Ca2 In1 N1 in Cmcm, no. 63 by PBEsol with the coupling to phonons -> electronic heat capacity coefficient γ<sub>el</sub> 4.98 mJ/(mol K²) [measured: Sommerfeld coefficient 4.24 mJ/(mol K²) (below 1.2 K, from the heat capacity, on a polycrystal)]